Calculated properties

With r²SCAN, we obtain for LiBi₂PaO₆ [P2₁/c] a quadrupole coupling size (Bi) of 477 MHz, a highest NQR line (Bi) of 77.6 MHz, a field gradient Vzz (Pa) of 41.9 ×10²¹ V/m² and a field gradient's asymmetry (Pa) of 0.63.
With r²SCAN+rVV10 with HSE06 band edges, we obtain for a PtTeSe/Mo₀.₇₅W₀.₂₅Te₂ van der Waals heterostructure an electron barrier from the lower sheet into the upper of -0.593 eV.
With r²SCAN with HSE06 band edges, we obtain for a vanadium antisite on the Al site in AlVO₄ [I4̄] (remark: further charges may be stable) a unpaired electrons (charge +2) of 0.00, a unpaired electrons (charge +1) of 1 and a unpaired electrons (charge 0) of 2.
With r²SCAN, we obtain for TiSn₂ [Fddd] a unscreened plasma energy of free electrons of 3.40 eV, a least unscreened plasma energy over polarisations of 2.69 eV, a lowest plasmon of 14.96 eV, a sunlight absorbed by an opaque piece of 42 %, a daylight through a 10 nm film of 23 % and a width of hyperbolic range of 0.00 eV.
With r²SCAN, we obtain for SrPd2P2 [P4/mmm] a plasma frequency of 4.42 eV, a rms Fermi velocity of 6.13 ×10⁵ m/s, a resistivity times mean free path of 17.8 ×10⁻¹⁶ Ω m², a lowest plasma frequency of 4.33 eV, a highest plasma frequency of 4.60 eV and a resistivity times mean free path along best axis of 15.8 ×10⁻¹⁶ Ω m².
With r²SCAN, we obtain for GaSnGe₂ [I4̄2d] a nearest neighbours (Ga–Ge) of 2.47 Å and a nearest neighbours (Sn–Ge) of 2.65 Å.
With r²SCAN, we obtain for AgMnOTe [P4/nmm] a calculated band gap of 0.00 eV.
Calculations on cubic BaSe (100) grown on tetragonal MnF₂ (100), fit 2 with r²SCAN+rVV10 yield a work of separation of 0.533 J/m², a shortest distance across of 2.69 Å and an interface dipole of -1.33 eV.
With r²SCAN, we obtain for ZnGa₂GeN₄ [Pmn2₁] a bulk modulus of 192 GPa.
Calculations on a neutral Cs monovacancy (VCs) in CsSn₂Cl₅ [I4/mcm] (Cs-rich regime) with r²SCAN+rVV10 yield a unrelaxed formation energy of 5.67 eV.
Calculations on AgZnGaSe₃ [Cm] with r²SCAN+rVV10 and r²SCAN yield an elastic constant (C11) of 109 GPa, an elastic constant (C12) of 39.0 GPa, an elastic constant (C13) of 50.3 GPa, an elastic constant (C22) of 93.3 GPa, an elastic constant (C23) of 47.6 GPa and an elastic constant (C33) of 91.9 GPa.
Calculations on SrSn(PO₄)₂(201̄) [C2/c] (outermost layer half a layer of Sr, subsurface O) with r²SCAN yield a calculated gap at face of 3.30 eV.
With HSE06, we obtain for Li₃Cr₃GeO₈ [R3̄m] a calculated band gap of 4.99 eV.
With r²SCAN, we obtain for Pb on ZnO(0001) an interface energy of 0.86 J/m².
With r²SCAN with HSE06 band edges, we obtain for N-site Si (SiN) in SrBe₂N₂ [I4/mcm] an emission width at 300 K (hole capture at charge -1) of 0.53 eV.
Calculations on CrTaO4 [P2/c] with r²SCAN yield a shear modulus of 100 GPa and a Young's modulus of 262 GPa. As measured, CrTaO4 (alloy, P42/mnm) has a shear modulus of 107 GPa and a Young's modulus of 268 GPa.